Al5 W1 (No. 182)
functional: r2SCAN
plasma frequency: 4.07 eV
√⟨v_F²⟩: 7.89 ×10⁵ m/s
ρ0λ product: 24.6 ×10⁻¹⁶ Ω m²
smallest intraband plasma frequency: 3.87 eV
ωp,max: 4.17 eV
resistivity × MFP along the best axis: 23.1 ×10⁻¹⁶ Ω m²

As4 Bi6 O20 Zn1 (No. 1)
functional: r2SCAN
CBM effective mass: 1.20 m0

glassy Hf0.91Sc0.09O1.21N0.5
functional: r2SCAN+rVV10
remark: a learned potential made the glass; this method failed its lab check; its conductivities tend to be low
κAF(600 K): 0.980 W/m-K

Ga1 Sc1 Sr2 Te5 (No. 36)
functional: r2SCAN+rVV10
K0: 37 GPa

Ca2YGaTe5 (Cmc21)
functional: r2SCAN+rVV10
electron density-of-states effective mass: 0.46 m0
effective DOS Nc (T = 300 K): 7.9e+18 per cm³
energy separation to the next conduction band: 0.20 eV
hole effective mass: 0.96 m0
hole density-of-states effective mass: 1.9 m0
NV (300 K): 6.7e+19 per cm³

Ba3 O12 Sc2 Sr1 Ta2 (No. 224)
functional: r2SCAN
K0: 164 GPa

Al2 Ba1 Te4 (No. 125)
functional: r2SCAN+rVV10
shear modulus G: 16 GPa
Young's modulus E: 40 GPa

As1 Be1 P1 Si1 (No. 9), carriers: electrons
functional: HSE06
smallest HSE06 direct gap between the first and second conduction bands near the band edge (up to 5 eV): 0.00 eV

Ca1 O12 Sn4 Sr3 (No. 6), T/K = 300
functional: r2SCAN
lattice thermal conductivity (κl) along [100]: 4.6 W/m-K
κ_lat (b axis): 4.4 W/m-K
lattice thermal conductivity κl in the c direction: 4.5 W/m-K

Au2 Sc1 Y3 (No. 26)
functional: r2SCAN
wavelength of the dip in R(λ): 400 nm
reflectance at the dip: 41 %

Ba2Te3O10 (C2/m)
functional: r2SCAN
⟨q_Bader⟩(Ba): 1.68 e
⟨q_Bader⟩(Te): 3.03 e
⟨q_Bader⟩(O): -1.25 e

ZnP4 (P21/c)
functional: HSE06
calculated band gap: 0.7 eV

Nb1 Ti1 V1 (No. 129)
functional: r2SCAN
unscreened free-electron (Drude) plasma energy: 4.21 eV
minimum Drude plasma frequency over polarization directions: 2.25 eV
lowest plasmon energy: 11.31 eV
localised surface plasmon Q factor (−ε1/ε2) for 633 nm light: 0.26
solar absorptance at zero transmittance: 37 %
light transmittance τv of a 10 nm layer: 22 %

pyrochlore terbium titanate, electron transport
functional: r2SCAN+SOC
Seebeck coefficient at 600 K and a carrier concentration of 1e+18 cm⁻³: -729 μV K⁻¹
Seebeck coefficient at 600 K and a carrier concentration of 1e+19 cm⁻³: -532 μV K⁻¹
Seebeck coefficient at 600 K and a carrier concentration of 1e+20 cm⁻³: -340 μV K⁻¹
Seebeck coefficient at 600 K and a carrier concentration of 1e+21 cm⁻³: -185 μV K⁻¹

Fe3Ni4Ir (C2/m)
functional: r2SCAN
Fe 3d partial density of states at the Fermi level per eV per Fe atom: 0.44
Ni 3d partial density of states at the Fermi level per eV per Ni atom: 0.41
Ir 5d partial density of states at the Fermi level per eV per Ir atom: 0.64

In7GaO12 (C2/c), at 600 K
functional: r2SCAN
phononic part of the thermal conductivity: 4.6 W/m-K
lattice contribution to thermal conductivity in the isotopically pure limit: 4.6 W/m-K
polycrystalline lattice thermal conductivity (100 nm grain size): 3.4 W/m-K
phononic thermal diffusivity: 1.5 mm²/s
isochoric heat capacity per unit volume: 3.07 MJ/(m³ K)
heat-capacity-weighted anharmonic phonon linewidth as a percentage of frequency: 4.4

F6 In2 V1 (No. 12), FM state
functional: LDA+U
net magnetic moment μ: 0.1 Bohr magnetons per atom

Ca3 Mg1 Sc3 Se8 (No. 166)
functional: r2SCAN
absorption cross section per unit volume of a small sphere in water from 400 to 700 nm: 1.6 μm²/μm³
absorption cross section per unit volume of a small sphere in water from 700 to 1350 nm: 2.3 μm²/μm³

Cu3As (tricopper arsenide) (No. 221)
functional: r2SCAN
calculated band gap: 0.9 eV

NaNb3O8 (sodium triniobate) (No. 59)
functional: HSE06
calculated smallest valence-to-conduction band separation at the same k-point: 4.39 eV
density: 4.17 g cm⁻³
energy relative to competing phases: -4 meV atom⁻¹

Ba2Bi2O7 (Imma), at 600 K
functional: r2SCAN
lattice thermal conductivity (κl) along [100]: 1.6 W/m-K
κ_lat (b axis): 1.8 W/m-K
lattice thermal conductivity κl in the c direction: 1.4 W/m-K

Ca1 N2 Sn1 (No. 129)
functional: PBEsol
calculated direct gap Eg,dir: 1.114 eV
experiment: Ca1 N2 Sn1 (R-3m): band gap = 2.3 eV (UV-vis diffuse reflectance)

Ir1 Ni1 Pt1 Si3 (No. 160)
functional: HSE06
K0: 153 GPa

Na8TiAs4 (Fd-3m)
functional: r2SCAN
⟨q_Bader⟩(Na): 0.80 e
⟨q_Bader⟩(Ti): 1.40 e
⟨q_Bader⟩(As): -1.95 e